When Ru2ZnAl3 (P4/mmm) is calculated with r²SCAN, the mean interband ε″ (800–2500 nm) is 18.
When I substituting for S (next to 1 Mo and 2 W) in SnW2MoS8 (Pmm2) (1 in 16) is calculated with HSEsol, the density of states within about 0.4 eV of the Fermi energy is 0.143 states/eV per atom.
We ran mTASK on VReSe3Te (Pm, #6) (-2% biaxial strain in the (001) plane) and found that its density of states within about 0.2 eV of the Fermi energy is 0.197 states/eV per atom.
We ran r2SCAN+rVV10 with HSE06 band edges on the KMgF3 (100)/LiF (100) interface and found that its valence band offset of KMgF3 with respect to LiF is -0.0549 eV and its conduction band offset of KMgF3 with respect to LiF is -2.11 eV.
When BaMoO2F4 (P1) is calculated with r²SCAN, the bulk modulus B is 39 GPa.
We ran r²SCAN on CoRhPd (Cmcm, #63) and found that its smallest cobalt–cobalt separation d_min is 2.32 Å, its shortest Co–Pd distance is 2.51 Å and its shortest Co–Rh distance is 2.59 Å.
When SiSn (P3m1, #156) is calculated with MS-B86bl, the E_form is 0.2 eV/atom.
Experiment gives CdS (P63mc) a refractive index of 2.5 (at 589.3 nm, in the basal plane) and a refractive index of 2.511 (at 600 nm, along c, 295 K). We ran r2SCAN and r2SCAN+rVV10 on CdS (R3m) and found that its ordinary refractive index is 2.330 and its refractive index for light polarized along the c axis is 2.337.
When Sr2ZnO3 (Pnma, #62) is calculated with GGA-PBEsol, the frequency of the lowest Γ-point optical mode (negative values denote imaginary frequencies) is 55.60 cm^-1, the average electronic part of the relative permittivity is 4.168 and the mean long-wavelength refractive index is 2.042.
We ran r²SCAN on RbKCl2F8 (I-4, #82) and found that its shortest Cl–F distance is 1.82 Å, its shortest K–F distance is 2.67 Å and its shortest Rb–F distance is 2.91 Å.
We ran Stillinger-Weber (force field) on Cd2HgSe2Te (P3m1, #156) and found that its Hill shear modulus is 22.73 GPa, its Young's modulus (Voigt–Reuss–Hill average) is 58.92 GPa, its C11 is 78.63 GPa, its C12 is 31.67 GPa, its C13 is 31.31 GPa and its C33 is 87.26 GPa.
When Fe2Pt8Ag (C2/m) is calculated with r²SCAN, the E_form is -0.2 eV/atom.